Calculated properties

r²SCAN predicts that H2 Hg3 K2 O10 V2 (space group C2/m, no. 12) has a computed direct band gap with SOC of 2.43 eV. r²SCAN gives RaMg2OsH8 (space group P42/mmc) a computed direct band gap with SOC of 2.37 eV. r2SCAN+rVV10 predicts that Hg1 Sb4 Se7 (space group P3̄m1, no. 164) has a computed direct band gap with SOC of 0.07 eV. r2SCAN+rVV10 predicts that Bi2 Ca2 Se5 (space group P3̄m1, no. 164) has a computed direct band gap with SOC of 0.51 eV. r²SCAN gives Ca3 O12 Sn4 Sr1 (space group Pm, no. 6) a computed direct band gap with SOC of 3.18 eV. r2SCAN+rVV10 predicts that Cd1 Li2 Se4 Sn1 (space group Pna2₁, no. 33) has a computed direct band gap with SOC of 1.87 eV. When it is measured, the band gap is 2.2 eV (powder, diffuse reflectance). r2SCAN+rVV10 gives ordered TlBr₀.₄Cl₀.₆ (space group C2/m, no. 12) a computed direct band gap with SOC of 2.24 eV. r2SCAN+rVV10 predicts that PdSb2S4 (space group P21/c) has a computed direct band gap with SOC of 1.02 eV. r2SCAN+rVV10 predicts that I7 Nb3 S1 (space group P2₁/c, no. 14) has a computed direct band gap with SOC of 0.79 eV. r²SCAN predicts that Pb3 S12 Sn3 Y2 (space group Pmc2₁, no. 26) has a computed direct band gap with SOC of 0.97 eV. r2SCAN+rVV10 gives Ca1 Se2 Te2 Y2 (space group P2/m, no. 10) a computed direct band gap with SOC of 1.11 eV. r2SCAN+rVV10 predicts that F13 K1 Sb4 (space group I4/m, no. 87) has a computed direct band gap with SOC of 5.15 eV.